Within r²SCAN, cubic antiperovskite Ca3SbN is found to have a density of 3.74 g cm⁻³ and an energy of cohesion of 4.02 eV/atom.
AgH2F3 [#71] was studied in HSE, where its computed band gap equals 4.02 eV.
A sheet of ZrSSe (two layers, turned 180°, S over Se) was studied in LDA (VWN), where its computed Eg^dir equals 1.007 eV.
Within r²SCAN, VMn2O4 [#227] is found to have a density of 4.80 g cm⁻³, an energy relative to the most stable decomposition products of 63 meV per atom, an energy of cohesion of 5.43 eV/atom and a DOS at the Fermi level of 0.33 per eV per atom.
Within DFT-LDA, In3BP4 [P-43m] (remark: doubtful: it includes the strain energy of another functional's geometry) is found to have a ΔH_mix relative to InP (F-43m) and BP (F-43m) of 192.0 meV per atom.
Within r²SCAN, BeLi2GeO4 [#31] is found to have a net magnetic moment μ of 0.00 μB per atom.
vacancy-ordered double perovskite Cs2TeCl6 was studied in r²SCAN, where its r2SCAN high-frequency relative permittivity equals 3.30.
Mg3Sb2 [#164] was studied in SevenNet-l3i5+D3(BJ) (machine-learned potential), where its cell volume per atom equals 25.5 Å3/atom. Experimentally, it has a volume of 26.18 Å³/atom (diffraction).